Calculated properties

AlPd3 (P4/mbm) by r²SCAN -> energy above hull 12 meV/atom, cohesive energy 4.61 eV/atom, states at Fermi level 0.37 per eV per atom, unenhanced Sommerfeld coefficient 3.52 mJ/(mol K²), density 9.86 g/cm³
Y2TeO6 (P21/c) by r²SCAN -> isochoric heat capacity (50 K) 25.2 J/(mol K), isochoric heat capacity (100 K) 68.4 J/(mol K), isochoric heat capacity (200 K) 133.2 J/(mol K), isochoric heat capacity (298 K) 169.2 J/(mol K), isochoric heat capacity (600 K) 207.0 J/(mol K), isochoric heat capacity (1000 K) 217.8 J/(mol K)
γ-Ga by r²SCAN -> energy above hull 83 meV/atom, cohesive energy 2.76 eV/atom, states at Fermi level 0.29 per eV per atom, unenhanced Sommerfeld coefficient 0.69 mJ/(mol K²), density 6.34 g/cm³ [experimental value: Ga (Cmce): cohesive energy 2.87 eV per atom (heat of atomization), Sommerfeld coefficient 0.63 mJ/(mol K²) (low-temperature specific heat); Ga (face-centred orthorhombic, Cmce): density 5.91 g/cm³ (293 K)]
AuPt2PdO6 (Cmmm) by r²SCAN -> energy above hull 60 meV/atom, cohesive energy 4.06 eV/atom, states at Fermi level 0.13 per eV per atom, unenhanced Sommerfeld coefficient 3.0 mJ/(mol K²), density 11.15 g/cm³, formation energy with spin-orbit coupling -0.480 eV/atom
TiVSn2S8 (P-3m1), -3.6% biaxial strain in the (0001) plane by PBEsol+DMFT -> electronic heat capacity coefficient γ 25.38 mJ/(mol K²)
Co5YP2 (Immm) by r²SCAN -> energy above hull 134 meV/atom, cohesive energy 4.85 eV/atom, states at Fermi level 0.53 per eV per atom, unenhanced Sommerfeld coefficient 10.08 mJ/(mol K²), density 7.40 g/cm³
Fe2Ca3Si3O12 (Ia-3d) by r2SCAN+U -> vibrational entropy (50 K) 8 J/(mol K), vibrational entropy (100 K) 50 J/(mol K), vibrational entropy (200 K) 176 J/(mol K), vibrational entropy (298 K) 298 J/(mol K), vibrational entropy (600 K) 578 J/(mol K), vibrational entropy (1000 K) 816 J/(mol K) [experimental value: standard entropy 316.4 J/(mol K) (298.15 K, evaluated compilation)]
Zr5GaSb3 (P63/mcm) by ab initio molecular dynamics (r2SCAN, at a learned potential's melting point) -> heat of fusion by ab initio dynamics 363.6 kJ/mol, change of volume on melting 12.1 %, volume of the crystal at the calculated melting point, by ab initio dynamics 22.83 Å³ per atom, density of the melt at the calculated melting point, by ab initio dynamics 6.42 g/cm³, mean diffusion coefficient of the melt's atoms at the calculated melting point, by ab initio dynamics 1.8 10⁻⁵ cm²/s, density of states at the Fermi level of the melt at the calculated melting point, by ab initio dynamics 0.84 per eV and atom